Laboratory data

## NpMn2 (Laves phase, Fd-3m, 24 atoms per cell, polycrystal)
Experimental results
unit-cell volume: 378 Å³

## Zn(CN)2 (P-43m, 10 atoms per cell)
Experimental results
unit-cell volume: 206 Å³

## C6H6Cl2FeO7 (C2/c, Z = 4, 293 K, diffraction)
Experimental results
unit-cell volume: 979 Å³

## ZrPt8 (I4/mmm, Z = 2, polycrystal, X-ray diffraction at room temperature)
Experimental results
unit-cell volume: 280 Å³

## Mn3Al2Si3O12 (garnet, Ia-3d, 160 atoms per cell)
Experimental results
unit-cell volume: 1580 Å³

## MoSi2 (tetragonal MoSi2-type, I4/mmm, 6 atoms per cell, powder X-ray diffraction)
Experimental results
unit-cell volume: 81 Å³

## Sb2Te3 (R-3m, hexagonal axes, Z = 3)
Experimental results
unit-cell volume: 480 Å³

## V3Al (A15, Pm-3n, 8 atoms per cell)
Experimental results
unit-cell volume: 114 Å³

## Bi2Pd (C2/m, Z = 4, diffraction)
Experimental results
unit-cell volume: 299 Å³

## NaLi3GeO4 (I41/a, Z = 16, 293 K, diffraction)
Experimental results
unit-cell volume: 1570 Å³

## GaPO4 (P3121, 18 atoms per cell, 293 K, diffraction)
Experimental results
unit-cell volume: 229 Å³

## YbGa7Au3 (R-3c, hexagonal axes, 66 atoms per cell, diffraction)
Experimental results
unit-cell volume: 1200 Å³

## CdO (Fm-3m, Z = 4, 298 K)
Experimental results
unit-cell volume: 103 Å³

## LiIn (Fd-3m, 16 atoms per cell, diffraction)
Experimental results
unit-cell volume: 312 Å³

## La3Ni3Si2 (Ce3Rh3Si2 type, orthorhombic, Pnma, 32 atoms per cell, single crystal, 300 K, Pnma setting, single-crystal XRD)
Experimental results
unit-cell volume: 660 Å³

## H8WC3N2Cl4O2 (P21/c, Z = 4, 100 K, diffraction)
Experimental results
unit-cell volume: 1080 Å³